DFT results

Task: estimate the PBEsol+DMFT result for PtCo5Al6 in Cmmm (at 2 GPa).
Answer: Sommerfeld constant 37.73 mJ/(mol K²)

Q: What does r2SCAN give for Ni4Cu3Sn in Pmma, #51?
A: The hull distance is 58 meV/atom, the atomization energy per atom is 4.20 eV atom⁻¹, the DOS at the Fermi level is 0.50 per eV per atom, the bare Sommerfeld coefficient is 9.44 mJ/(mol K²), the crystal density is 9.49 g/cm³ and the formation energy per atom including spin-orbit coupling is -0.009 eV atom⁻¹.

Q: What does r²SCAN+rVV10 give for SrZn2Bi2 in I4/mmm?
A: The hull distance is 117 meV/atom, the atomization energy per atom is 2.43 eV atom⁻¹, the DOS at the Fermi level is 0.24 per eV per atom, the bare Sommerfeld coefficient is 2.80 mJ/(mol K²), the crystal density is 7.87 g/cm³ and the formation energy per atom including spin-orbit coupling is -0.330 eV atom⁻¹.

Task: estimate the r2SCAN result for 2H-aluminium nitride (AlN).
Answer: entropy S at T = 298.15 K 19.630 J/(mol K)
As measured, it has a standard entropy of 20.2 J/(mol K) (298.15 K, evaluated compilation).

Q: What does r²SCAN+DMFT at 600 K with a fixed double counting give for LaNiGe3 in Cmmm (double counting: fixed, bands: r2scan, kelvin: 600)?
A: The DMFT magnetic-ion character of the band-edge states (lesser of the two edge values, 0 if there is no gap or a broad band defines it) is 0.00 % and the electronic heat capacity coefficient by DMFT is 3.85 mJ/(mol K²).

Q: What does PBEsol+DMFT give for LiNiP in P4/nmm, #129?
A: The Sommerfeld constant is 5.358 mJ/(mol K²).

Q: What does r2SCAN give for La2NiRh4Ge3 in P-4m2, #115?
A: The hull distance is 38 meV/atom, the atomization energy per atom is 5.42 eV atom⁻¹, the DOS at the Fermi level is 0.56 per eV per atom, the bare Sommerfeld coefficient is 13.2 mJ/(mol K²) and the crystal density is 8.82 g/cm³.

Task: estimate the r2SCAN result for SrRh3Al2 in P6/mmm, #191.
Answer: hull distance 84 meV/atom, atomization energy per atom 4.99 eV atom⁻¹, DOS at the Fermi level 0.43 per eV per atom, bare Sommerfeld coefficient 6.06 mJ/(mol K²) and crystal density 7.08 g/cm³

Q: What does PBEsol+DMFT give for YNi in Pm-3m (on the lattice of YPt)?
A: The Sommerfeld constant is 4.506 mJ/(mol K²).

Q: What does r²SCAN+rVV10 give for ZrSnO3 in R-3, #148?
A: The isochoric heat capacity CV at T = 50 K is 19.5 J/(mol K), the isochoric heat capacity CV at T = 100 K is 45.5 J/(mol K), the isochoric heat capacity CV at T = 200 K is 82.5 J/(mol K), the isochoric heat capacity CV at T = 298 K is 100.5 J/(mol K), the isochoric heat capacity CV at T = 600 K is 117.5 J/(mol K) and the isochoric heat capacity CV at T = 1000 K is 122.0 J/(mol K).

Task: estimate the PBEsol+DMFT result for Hf3TiCr2Ir2 in I4mm, #107.
Answer: Sommerfeld constant 24.632 mJ/(mol K²)

Task: estimate the r2SCAN result for Ca2LaAl in P4mm, #99.
Answer: hull distance 99 meV/atom, atomization energy per atom 3.07 eV atom⁻¹, DOS at the Fermi level 0.51 per eV per atom, bare Sommerfeld coefficient 4.80 mJ/(mol K²) and crystal density 2.95 g/cm³